Crystal & Symmetry & System & Theory & Result & measured \\
\hline
Hf₄Fe₃Zn & P4/mmm & - & r²SCAN & shear modulus μ 69.1 GPa; Young's modulus 178 GPa; lateral contraction ratio ν 0.28; ρ_calc 12.2 g cm⁻³; B 138 GPa; universal elastic anisotropy (AU) 0.06 & - \\
DyNi₁₀Si₂ & P4/nmm & - & r²SCAN & shear modulus μ 83.0 GPa; Young's modulus 217 GPa; lateral contraction ratio ν 0.31; ρ_calc 8.82 g cm⁻³; B 186 GPa; universal elastic anisotropy (AU) 0.11 & - \\
Sc₄BiSbSe₂ & P2/m & - & r²SCAN & shear modulus μ 45.8 GPa; Young's modulus 114 GPa; lateral contraction ratio ν 0.25; ρ_calc 5.98 g cm⁻³; B 74.7 GPa; universal elastic anisotropy (AU) 0.76 & - \\
Mn2FeReO6 & P21/c & - & r2SCAN+U & shear modulus μ 61.1 GPa; Young's modulus 162 GPa; lateral contraction ratio ν 0.32; ρ_calc 6.90 g cm⁻³; B 148 GPa; universal elastic anisotropy (AU) 0.26 & - \\
wurtzite aluminum antimonide & P6₃mc & - & r2SCAN+rVV10 & shear modulus μ 31.5 GPa; Young's modulus 79.8 GPa; lateral contraction ratio ν 0.27; ρ_calc 4.23 g cm⁻³; B 57.3 GPa; universal elastic anisotropy (AU) 0.25 & AlSb (F-43m): shear modulus 33 GPa (polycrystal, 298 K), Poisson's ratio 0.26 (polycrystal, 298 K); AlSb (cubic, F-43m): density 4.26 g/cm³ (298 K); AlSb (zincblende, F-43m): Young's modulus 79.4 GPa (isotropic polycrystal average), bulk modulus 58.2 GPa \\
Pd₁₂ZnSb₃ & P4/mmm & - & r²SCAN & shear modulus μ 52.7 GPa; Young's modulus 142 GPa; lateral contraction ratio ν 0.35; ρ_calc 11.2 g cm⁻³; B 161 GPa; universal elastic anisotropy (AU) 0.24 & - \\
MgRhAuIn & P4mm & - & r²SCAN & shear modulus μ 32.4 GPa; Young's modulus 89.2 GPa; lateral contraction ratio ν 0.38; ρ_calc 10.7 g cm⁻³; B 119 GPa; universal elastic anisotropy (AU) 4.4 & - \\
PbScS₃ & R-3 & - & r²SCAN & shear modulus μ 22 GPa; Young's modulus 56 GPa & - \\
Zr3NbRu4B8 & Pm & - & r²SCAN & shear modulus μ 128.8 GPa; Young's modulus 330 GPa & - \\
Na₂PbP₂O₇ & P-1 & - & r²SCAN & shear modulus μ 22.4 GPa; Young's modulus 57.2 GPa; lateral contraction ratio ν 0.28; ρ_calc 4.48 g cm⁻³; B 40.6 GPa; universal elastic anisotropy (AU) 2.1 & - \\
Ag13Au3Te6S2 & R32 & no spin & r2SCAN+rVV10 & shear modulus μ 13.5 GPa; Young's modulus 37.6 GPa & - \\
Y₅Ge₂Sb & I4/mcm & - & r²SCAN & shear modulus μ 38.7 GPa; Young's modulus 96.9 GPa; lateral contraction ratio ν 0.25; ρ_calc 5.63 g cm⁻³; B 65.2 GPa; universal elastic anisotropy (AU) 0.26 & - \\
Ta5Ge3B & P63/mcm & - & r²SCAN & shear modulus μ 123 GPa; Young's modulus 310 GPa & - \\
HfTa₃Ga₂ & Fmm2 & - & r²SCAN & shear modulus μ 121 GPa; Young's modulus 297 GPa & - \\
FePd₃ & R-3m & - & r²SCAN & shear modulus μ 61.3 GPa; Young's modulus 165 GPa; lateral contraction ratio ν 0.35; ρ_calc 10.8 g cm⁻³; B 178 GPa; universal elastic anisotropy (AU) 1.0 & FePd3 (atomically ordered cubic (Cu3Au type), Pm-3m): bulk modulus 183 GPa (high-pressure powder neutron diffraction) \\
MgV₄O₁₀ & Amm2 & - & r2SCAN+U & shear modulus μ 23.8 GPa; Young's modulus 65.0 GPa; lateral contraction ratio ν 0.36; ρ_calc 3.18 g cm⁻³; B 70.4 GPa; universal elastic anisotropy (AU) 7.8 & - \\